Simulation summary

As measured, Ir (Fm-3m) has a product of resistivity and mean free path of 3.8 10⁻¹⁶ Ω m² (film, 295 K, by Fuchs' model, Fuchs-Sondheimer fit of resistivity against thickness). Within PBEsol, fcc Ir (under +2.25% shear between [001] and [110]) is found to have a density of states within about 0.2 eV of the Fermi level of 0.896 states/eV per atom, a mean Fermi velocity of 7.967 10⁵ m/s, a Drude plasma energy (mean over directions) of 10.77 eV, a resistivity times mean free path, ρλ (mean over directions) of 3.658 10⁻¹⁶ Ω m², an energy relative to the unstrained cell of 6.482 meV/atom and a shear stress of 6.595 GPa.

monoclinic Rb3AlO3 in C2/m was studied in r2SCAN+rVV10, where its energy of formation equals -2.16 eV per atom.

Within PET-OMAD, quasi-harmonic to first order (on a structure that the potential relaxed and DFT didn't), Zr2MoAl in Fm-3m is found to have a mean linear thermal expansion at 300 K by a learned potential of 8.4 10⁻⁶/K, a mean linear thermal expansion from 300 to 1000 K by a learned potential of 8.8 10⁻⁶/K, a mean Grüneisen parameter at 300 K by a learned potential of 1.53, a thermal expansion along a at 300 K by a learned potential of 8.4 10⁻⁶/K, a thermal expansion along b at 300 K by a learned potential of 8.4 10⁻⁶/K and a thermal expansion along c at 300 K by a learned potential of 8.4 10⁻⁶/K.

In the lab, CdP2 (P43212) shows a band gap of 2.02 eV (single crystal, 293 K). tetragonal CdP2 in I4_122 was studied in HSE06, where its calculated least direct gap equals 2.18 eV.

Within r2SCAN+U, NaGdTiGeO6 in P-1 is found to have a calculated least direct gap of 3.50 eV.

The (010) facet of orthorhombic MgZn2O3 in Imm2 (t_film = 9.7 Å) was studied in PBEsol, where its surface energy equals 1.07 J/m².

PdTa2S6 in C2/m was studied in r2SCAN, where its energy of formation equals -0.98 eV per atom.

Within PBEsol, harmonic, tetragonal AcAu2Si2 in I4/mmm (element: Au) is found to have a lowest optical phonon at Γ (negative if imaginary) by PBEsol of 54 cm⁻¹, a highest phonon at Γ without the LO shift by PBEsol of 285 cm⁻¹, a lowest phonon among the waves that double the cell (negative if imaginary) by PBEsol of 40 cm⁻¹, a most imaginary phonon (negative, or 0 if there is none) by PBEsol of 0 cm⁻¹, a top of the phonon spectrum by PBEsol of 299 cm⁻¹ and a mean phonon frequency by PBEsol of 152 cm⁻¹.

the H2N-Si-Si-OCH3 dimer structure was studied in VASP (PBE, half hole), where its O 1s shift equals -0.18 eV and its Si 2p shift of the left atom equals 0.61 eV.

chalcopyrite-type LiPN2 was studied in GW (G₀W₀@PBE), where its calculated band gap equals 5.33 eV.

In experiments on PbI2 (P-3m1), the density is 6.12 g/cm³ (specific gravity). Within vdW-DF3-opt2, 6R-PbI2 is found to have a density of 6.05 g/cm³ and an energy above competing phases of -623 meV/atom.

Within r2SCAN, orthorhombic Zr3CTe in Cmcm is found to have a volume of 18.9 Å³ per atom.

Within VASP (PBE+U), Li–O in 30 nm of Ga21In15N36 is found to have a barrier to electron capture of 0.187 eV and a log10 of the SRH lifetime of -7.20 s.

Within r2SCAN, interstitial H in V2CrB6 in P6/mmm is found to have a binding energy of one added H atom of -2.09 eV, a volume that one added H atom takes up of 2.7 Å³ and a change of the cell's net moment with one H atom added of -0.07 μB.

Within r2SCAN, KNbMoO6 in P21/m is found to have a volume of 13.8 Å³ per atom.

Within MACE-MPA-0+D3(BJ) (machine-learned potential), a sheet of WMoS2Se2 in Cm (2 layers) is found to have a cleavage energy of 0.52 J/m².